How well do first-principles methods describe B2 TiFe?

Lattice constant a
- calculated, revTPSS: 2.923 Å
- calculated, HSE06+D3: 3.008 Å
- calculated, optB88-vdW: 2.943 Å
- calculated, vdW-DF2: 3.003 Å
- calculated, r²SCAN-L: 2.946 Å
- calculated, PBEsol: 2.913 Å
- calculated, PBE: 2.953 Å
- calculated, r²SCAN: 2.938 Å
- calculated, r²SCANh: 3.048 Å
- calculated, revPBE+D3: 2.905 Å
- calculated, PBE0: 3.07 Å
- calculated, LDA: 2.885 Å
- calculated, HSE06: 3.075 Å
- calculated, rVV10: 2.964 Å
- experiment: 2.977 Å (CsCl structure, 298 K)
- experiment: 2.975 Å (CsCl type)
- experiment: 2.976 Å (superlattice lines not definitely detectable, X-ray diffraction)
- experiment: 2.979 Å

Heat capacity at 300 K
- calculated, PET-OMAD-S (machine-learned potential): 45.6 J/(K mol TiFe)
- calculated, r²SCAN, quasi-harmonic to first order, at constant pressure, with the electrons' part, if any: 44.8 J/(K mol TiFe)
- calculated, PBEsol: 45.5 J/(K mol TiFe)
- experiment: 46.75 J/(mol K) (heat capacity, 298 K)

C44
- calculated, vdW-DF-cx: 78.6 GPa
- calculated, MS2: 117 GPa
- calculated, MACE-MPA-0 (machine-learned potential): 89.99 GPa
- calculated, LDA: 75.3 GPa
- calculated, revPBE+D3: 90.9 GPa
- calculated, r²SCAN: 93.1 GPa
- calculated, PET-OMat-S (machine-learned potential): 78.11 GPa
- calculated, PBEsol: 76.54 GPa
- calculated, vdW-DF3-opt2: 75.8 GPa
- calculated, revTPSS: 93.4 GPa
- calculated, PBE: 75.68 GPa
- calculated, BEEF-vdW: 78.7 GPa
- calculated, OFR2: 89.9 GPa
- calculated, PET-OMAD-S (machine-learned potential): 73.76 GPa
- experiment: 74.9 GPa (B2 (CsCl type), ultrasonic resonance and velocity)